At the DFT-PBEsol level, PtPdCu2 (space group Fm-3m) shows a calculated band-gap energy of 0.0 eV.
At the r2SCAN+rVV10 level, Nb0.87Si0.13O2.435 glass (remark: a learned potential made the glass; the cells have voids) shows a mean Born charge of Nb of 6.03 e, a mean Born charge of O of -2.37 e and a mean Born charge of Si of 4.10 e.
At the DFT-r2SCAN level, Pt2AlCrO8 (space group Immm) (at 300 K) (remark: metallic, and in good metals electrons carry most of the heat; the lattice part leaves out scattering by electrons, so may be too high) shows a κL,a of 72 W/mK, a lattice thermal conductivity along the b axis of 43 W/mK and a lattice part of the thermal conductivity along c of 29 W/mK.
According to r2SCAN+rVV10, Cs3CeY2Se6 (space group C2/m) has an occupation n_5p per Cs atom of 6.0, an occupied Cs 5p band center relative to the valence band maximum of -9.58 eV, an occupation n_5d per Ce atom of 1.7, an occupation n_4f per Ce atom of 1.2, an occupied Ce 4f band center relative to the valence band maximum of -0.21 eV and an occupation n_4d per Y atom of 1.7.
At the DFT-r2SCAN level, Ta3S2 (space group Aem2) (at 300 K) shows a median heat-carrier speed in the most thermally conductive direction of 1.7 km s⁻¹ and a median phonon scattering time for heat-carrying modes in the direction of best heat conduction of 34 ps.
At the DFT-r2SCAN level, YHf2Cu2 (space group I4/mmm) shows a bulk modulus of 104 GPa.
At the DFT-r2SCAN level, Hf2NiP2 (space group P63/mmc) shows a wavelength at the reflectance minimum of 400 nm and a reflectivity at the dip wavelength of 41 %.
According to r2SCAN+rVV10 with HSE06 band edges, LaBr3(10-10) (P63/m) with a PbTi3O7(101) (P21/m) overlayer has a valence band offset Ev(PbTi3O7) − Ev(LaBr3) of -0.49 eV and a conduction band offset Ec(PbTi3O7) − Ec(LaBr3) of -1.61 eV.
At the r2SCAN+rVV10 level, Ge5Te6 (space group R-3m) shows an atomic volume of 27 A^3/atom.
At the DFT-r2SCAN level, PbLa3I3 (space group I4132) shows a volumetric mass density of 5.99 g/cm3, a decomposition energy ΔEd (compound minus competing phases) of -13 meV/atom, an energy of cohesion of 4.00 eV/atom and a DOS(EF) of 0.47 per eV per atom.
According to DFT-r2SCAN, CsMn(CN)3 (space group Fm-3m) (at 300 K) has an ω at 50% κph accumulation (100 nm grains) of 120 1/cm.
At the r2SCAN+rVV10 level, C6H2I2N2O (space group P212121) shows a calculated band-gap energy of 1.8 eV.
At the DFT-HSE06 level, Mg8SeTe7 (space group Pmm2) (+3% uniaxial strain along [010]) shows an atomic volume of 33 A^3/atom.
Experimentally, CoAl (Pm-3m) has a Debye temperature of 630 K (calorimetric, adiabatic low-temperature calorimetry). At the PET-OMAD-S (machine-learned potential) level, CsCl-type CoAl shows a VRH Poisson's ratio of 0.238, a polycrystalline longitudinal elastic wave velocity vl of 7.237 km s⁻¹, a speed of sound (shear waves, polycrystal) of 4.244 km s⁻¹ and a ΘD (elastic) of 625.3 K.
According to DFT-r2SCAN, Ca4Mg4O(PO4)4F3 (space group C2) has an avg. Bader charge (Ca) of 1.66 e, an avg. Bader charge (Mg) of 1.78 e, an avg. Bader charge (P) of 3.87 e, an avg. Bader charge (O) of -1.56 e and an avg. Bader charge (F) of -0.89 e.
According to r2SCAN+rVV10, Rb4U3PuTe8 (space group R-3m) has a convex hull distance ΔE_hull of 0.0 meV/atom, an energy of cohesion of 4.12 eV/atom, a volumetric mass density of 6.21 g/cm3 and a ΔHf (incl. SOC) of -1.275 eV/atom.
At the DFT-r2SCAN level, Nb2V3Ir (space group P63/mmc) shows an avg. Im ε_inter for λ from 800 to 2500 nm of 49.
According to r2SCAN+rVV10, Sb-121 Mossbauer data on KPaPd2Sb2 (space group P-3m1) has a chemical isomer shift of antimony with respect to InSb of 1.42 mm/s, a Sb Mössbauer quadrupole coupling constant e²qQ of 4.11 mm/s, a Vzz(Sb) of -9.38 ×10²¹ V/m² and a quadrupole asymmetry parameter for antimony of 0.00.
According to DFT-PBEsol, Na2MgTiTe4 (space group P2/m) has a lowest zone-center optical phonon frequency (negative if imaginary) of 44.20 1/cm.
According to r2SCAN+rVV10, Ac6MnSi2S14 (space group P3) has a density of states effective mass for electrons of 1.3 mₑ, a conduction band effective density of states Nc at 300 K of 3.7e+19 per cm³, a separation between the lowest conduction band and the next one of the same spin of 0.42 eV, an absolute energy difference between the majority- and minority-spin conduction band edges of 0.02 eV, a hole effective mass of 5.9 mₑ and a DOS effective mass m*_DOS (holes) of 6.0 mₑ.
According to DFT-HSE06, interstitial Zr in BaZrN2 (space group P4/nmm) (remark: further charges may be stable) has a (+/0) donor level above the valence band of 2.07 eV and a (+/0) donor level below the conduction band of 0.00 eV.
At the DFT-r2SCAN level, Sc16O15 (space group R-3m) shows an absorptive part of the interband relative permittivity at 3 eV of 1.8 and an absorptive part of the interband relative permittivity at 5 eV of 0.90.
At the r2SCAN+U level, Li3MnO4 (space group Pmn21) (at 600 K) shows an ω at 50% κph accumulation (100 nm grains) of 101 1/cm and an ω at 90% κph accumulation (100 nm grains) of 281 1/cm.
According to r2SCAN+U, Ba2FeAs2O6 (space group C2/m) (remark: without LO-TO splitting) has an ω_max(Γ) of 796 1/cm.
According to DFT-r2SCAN, Ag3ScF6 (space group P6322) has an avg. Bader charge (Ag) of 0.78 e, an avg. Bader charge (Sc) of 2.24 e and an avg. Bader charge (F) of -0.76 e.
At the DFT-HSE06 level, SrCoF6 (space group R-3m) (remark: doubtful: the cell isn't fully relaxed) shows a total magnetic moment per atom of 0.4 μB/atom.
At the DFT-r2SCAN level, Be2Zn2TeS3 (space group Cm) shows a volumetric mass density of 4.110 g/cm3, an average distance from each atom to its closest neighbor of 2.208 Å, a lattice parameter a of 12.32 Å, a unit-cell parameter b of 3.773 Å, a lattice parameter c of 6.562 Å and a ∠(a, c) of the conventional cell of 99.25 deg.
According to DFT-r2SCAN, Y3RuIr2 (space group P-3m1) has an Y 4d projected DOS at the Fermi level (states/eV per Y atom) of 0.23, a Ru 4d projected DOS at the Fermi level (states/eV per Ru atom) of 0.44 and an Ir 5d projected DOS at the Fermi level (states/eV per Ir atom) of 0.25.
At the DFT-r2SCAN level, Ca2CuAg (space group P4/mmm) shows a real dielectric function ε1(633 nm) of -9.0 and an Im(ε) at 633 nm of 10.
Measurements on unstrained SnSe2 (P-3m1) find a volume of 25.64 Å³/atom (diffraction). According to r2SCAN+D3(BJ), SnSe2 (space group R-3m) (+2% uniaxial strain along [11-20]) has an atomic volume of 27 A^3/atom.
According to DFT-r2SCAN, RhPtBi2 (space group Pm) has an unscreened free-carrier plasma energy ħω_p of 5.45 eV, a smallest eigenvalue of the unscreened plasma frequency tensor of 4.76 eV, an energy of the lowest plasmon mode of 14.52 eV, a plasmonic quality factor −ε1/ε2 at 633 nm of 0.30, a total solar absorptance of an opaque surface of 33 % and a T_lum (film thickness 10 nm) of 17 %.
According to DFT-r2SCAN, melilite-type Pr2Be2GeO7 (remark: 4f levels left out) has a calculated band-gap energy of 5.0 eV.